Calculated properties

HSE06 hybrid DFT gives SrFe3O(PO4)3 [P21/m, monoclinic] a computed least direct gap of 3.43 eV.
HSE06 hybrid DFT predicts that Ba4Cu3TiO9 [Pm-3n, cubic] has a computed least direct gap of 2.94 eV.
r2SCAN meta-GGA predicts that BaSbO(BO3) [Pnma, orthorhombic] has a computed least direct gap of 4.28 eV and a computed band gap with spin-orbit coupling of 4.06 eV.
GW (G₀W₀@r2SCAN) predicts that double perovskite Sr2YSbO6 has a computed least direct gap of 6.55 eV, a quasiparticle weight at valence top of 0.78, a quasiparticle weight at conduction bottom of 0.84, a computed band gap with spin-orbit coupling of 6.50 eV and a computed least direct gap with spin-orbit coupling of 6.56 eV.
HSE06 hybrid DFT predicts that PtSeO4 [C2/c, monoclinic] has a computed least direct gap of 3.36 eV.
HSE06 hybrid DFT predicts that BaSiS3 [P21/c, monoclinic] has a computed least direct gap of 4.07 eV and a computed band gap with spin-orbit coupling of 3.91 eV.
HSE06 hybrid DFT gives BaGaON [Pca21] a computed least direct gap of 3.06 eV and a computed band gap with spin-orbit coupling of 3.05 eV.
HSE06 hybrid DFT predicts that Na3Sr3Bi2Sb [P-62m, hexagonal] has a computed least direct gap of 1.14 eV, a computed band gap with spin-orbit coupling of 0.73 eV and a computed least direct gap with spin-orbit coupling of 0.73 eV.
HSE06 hybrid DFT gives CsAgCuTaTe4 [Ama2, orthorhombic] a computed least direct gap of 1.93 eV and a computed band gap with spin-orbit coupling of 1.83 eV.
When AgInS2 (phase not stated) is measured, the band gap is 1.9 eV (300 K, thermal gap). When AgInS2 (tetragonal chalcopyrite, I-42d) is measured, the band gap is 1.87 eV. HSE06 hybrid DFT predicts that AgInS2 [R-3m] has a computed least direct gap of 2.13 eV and a computed band gap with spin-orbit coupling of 1.98 eV.
HSE06 hybrid DFT predicts that Mg2CdO3 [Cmc21, orthorhombic] has a computed least direct gap of 3.55 eV, a density of 4.42 g/cm³ and an energy above competing phases of 62 meV/atom.
Experiment gives DyNbO4 (monoclinic fergusonite, C2/c) a band gap of 4.9 eV (powder, 300 K, diffuse reflectance). HSE06 hybrid DFT gives dysprosium niobate [I41/a, tetragonal] (remark: 4f levels left out) a computed least direct gap of 5.63 eV.
HSE06 hybrid DFT gives CsPtHCl6 [P1, triclinic] a computed least direct gap of 2.92 eV, a computed band gap with spin-orbit coupling of 2.82 eV and a computed least direct gap with spin-orbit coupling of 2.95 eV.
HSE06 hybrid DFT predicts that SrCoZr2N4 [Cmcm, orthorhombic] has a computed least direct gap of 1.23 eV.
r2SCAN+rVV10 gives Sr2H2IBr [P4mm] a computed least direct gap of 3.96 eV and a computed band gap with spin-orbit coupling of 3.86 eV.
MS2 gives Ca2CdZnZr2Ti2O12 [P42, tetragonal] a computed least direct gap of 3.08 eV.
HSE06 hybrid DFT predicts that GaAlSb2 [R3m] has a computed least direct gap of 1.00 eV, a density of 4.85 g/cm³ and an energy above competing phases of 3 meV/atom.
In experiments on GaTe0.5Se0.5 (alloy, monoclinic, C2/m), the band gap is 1.8 eV (nanostructure, photoluminescence). HSE06 hybrid DFT gives Ga2TeSe [R3m, rhombohedral] a computed least direct gap of 1.20 eV.
HSE06 hybrid DFT predicts that Ca3B2N4 [Immm] has a computed least direct gap of 2.67 eV and a computed band gap with spin-orbit coupling of 2.52 eV.
HSE06 hybrid DFT gives Rb3Ce2ScSe6 [C2/m] a computed least direct gap of 3.08 eV.
r2SCAN0 gives iron phosphorus trisulfide [C2/m, monoclinic] a computed least direct gap of 3.91 eV.
r2SCAN meta-GGA predicts that Li6H4O [Cmcm, orthorhombic] has a computed least direct gap of 4.30 eV.
HSE06 hybrid DFT predicts that Cu2ZnSiTe3S [Cm, monoclinic] has a computed least direct gap of 1.31 eV, a density of 5.38 g/cm³ and an energy above competing phases of 34 meV/atom.
HSE06 hybrid DFT predicts that Sn2Te5 [C2/m, monoclinic] has a computed least direct gap of 0.80 eV, a computed band gap with spin-orbit coupling of 0.31 eV and a computed least direct gap with spin-orbit coupling of 0.78 eV.
r2SCAN+U predicts that ZnV3O8 [Iba2, orthorhombic] has a computed least direct gap of 1.60 eV.
As measured, GdBiO3 (fluorite-type cubic, Fm-3m) has a band gap of 2.25 eV (powder, UV-Vis diffuse reflectance). HSE06 hybrid DFT predicts that GdBiO3 [R-3, rhombohedral] has a computed least direct gap of 3.89 eV and a computed band gap with spin-orbit coupling of 3.68 eV.
HSE06 hybrid DFT gives C12H12N2O8U [P-1, triclinic] a computed least direct gap of 4.01 eV, a computed band gap with spin-orbit coupling of 3.82 eV and a computed least direct gap with spin-orbit coupling of 3.82 eV.
QSGW predicts that olivine-type cadmium orthogermanate (on the r2SCAN structure) has a computed least direct gap of 4.71 eV.
HSE06 hybrid DFT predicts that CaCrF5 [C2/c, monoclinic] has a computed least direct gap of 5.18 eV.
HSE06 hybrid DFT gives FrIn(SO4)2 [C2/m, monoclinic] a computed least direct gap of 6.04 eV, a computed band gap with spin-orbit coupling of 5.95 eV and a computed least direct gap with spin-orbit coupling of 6.04 eV.
HSE06 hybrid DFT gives Ti3SnO8 [P2] a computed least direct gap of 4.17 eV, a computed band gap with spin-orbit coupling of 4.01 eV and a computed least direct gap with spin-orbit coupling of 4.17 eV.
HSE06 hybrid DFT predicts that In3SbSe3 [P3m1] has a computed least direct gap of 0.66 eV and a computed band gap with spin-orbit coupling of 0.39 eV.